Computed values

AM05 gives Ni2SrAs2 (P-3m1, no. 164) an electronic DOS in a window of about ±0.2 eV centered on the Fermi energy of 0.607 states/eV per atom.
GGA-PBEsol gives TaWMo2 (Cmmm) an electronic DOS in a window of about ±0.2 eV centered on the Fermi energy of 0.427 states/eV per atom, an avg. Fermi velocity vF of 7.407 10⁵ m/s, a polycrystalline shear modulus in the Voigt-Reuss-Hill approximation of 120.0 GPa, a VRH Young's modulus of 313.7 GPa, a direction-averaged ωp of 7.082 eV and a bulk resistivity × MFP, directional mean of 9.019 10⁻¹⁶ Ω m².
vdW-DF predicts that CaMg3 (Fm-3m, no. 225) has an electronic DOS in a window of about ±0.2 eV centered on the Fermi energy of 0.592 states/eV per atom and an avg. Fermi velocity vF of 6.503 10⁵ m/s.
WC predicts that ZrPd2 (I4/mmm) has an electronic DOS in a window of about ±0.2 eV centered on the Fermi energy of 0.606 states/eV per atom and an avg. Fermi velocity vF of 3.818 10⁵ m/s.
LDA gives Pt4NiCu5 (P4/mmm) (-1% biaxial strain in the (001) plane) (remark: doubtful) an electronic DOS in a window of about ±0.2 eV centered on the Fermi energy of 1.051 states/eV per atom, an electron spin polarization in an energy window around EF of -18.29 % and a maximum atom-resolved spin moment of 0.294 μ_B.
r²SCAN+rVV10 predicts that SnCr2C (R3m, no. 160) has an electronic DOS in a window of about ±0.2 eV centered on the Fermi energy of 0.583 states/eV per atom, an avg. Fermi velocity vF of 2.891 10⁵ m/s, an electron spin polarization in an energy window around EF of 32.90 % and a maximum atom-resolved spin moment of 2.339 μ_B.
TM gives LaAuAs (P63/mmc) (on the lattice of LaPdAs) an electronic DOS in a window of about ±0.2 eV centered on the Fermi energy of 0.846 states/eV per atom.
HSE predicts that ZrTa2Si2C5 (P3m1, no. 156) has an electronic DOS in a window of about ±0.2 eV centered on the Fermi energy of 0.184 states/eV per atom.
r²SCAN predicts that TiRuHfSi2 (I-4m2, no. 119) (in the unit cell of HfRuNiSi2) has an electronic DOS in a window of about ±0.2 eV centered on the Fermi energy of 0.495 states/eV per atom.
SG4 gives a WNb2(001) slab (I4/mmm, no. 139) (t_film = 19.4 Å) an electronic DOS in a window of about ±0.2 eV centered on the Fermi energy of 1.065 states/eV per atom.
HISS predicts that SnAg2Sb (R3m, no. 160) has an electronic DOS in a window of about ±0.2 eV centered on the Fermi energy of 0.327 states/eV per atom and an avg. Fermi velocity vF of 9.594 10⁵ m/s.
r²SCAN predicts that a MoUC2(010) slab (Pnma, no. 62) (t_film = 7.9 Å) has an electronic DOS in a window of about ±0.2 eV centered on the Fermi energy of 1.248 states/eV per atom.
GGA-PBEsol gives NbMoSi4 (C2/m) (at 6 GPa) an electronic DOS in a window of about ±0.2 eV centered on the Fermi energy of 0.272 states/eV per atom.
MS2 gives Fe3Ge (Fm-3m) an electronic DOS in a window of about ±0.2 eV centered on the Fermi energy of 0.859 states/eV per atom, an avg. Fermi velocity vF of 3.178 10⁵ m/s, an electron spin polarization in an energy window around EF of -29.89 % and a maximum atom-resolved spin moment of 2.412 μ_B. As measured, Fe3Ge (Pm-3m) has an ordered moment of 2.2 μB (for Fe, magnetization and Mossbauer spectroscopy).
LDA gives Al4Co5Ge (P4/mmm, no. 123) an electronic DOS in a window of about ±0.2 eV centered on the Fermi energy of 0.540 states/eV per atom, an electron spin polarization in an energy window around EF of 24.53 % and a maximum atom-resolved spin moment of 0.524 μ_B.
r²SCAN predicts that a Ni2MnW(100) slab (I4/mmm, no. 139) (t_film = 5.3 Å) has an electronic DOS in a window of about ±0.2 eV centered on the Fermi energy of 0.686 states/eV per atom, an electron spin polarization in an energy window around EF of -23.39 % and a maximum atom-resolved spin moment of 3.998 μ_B.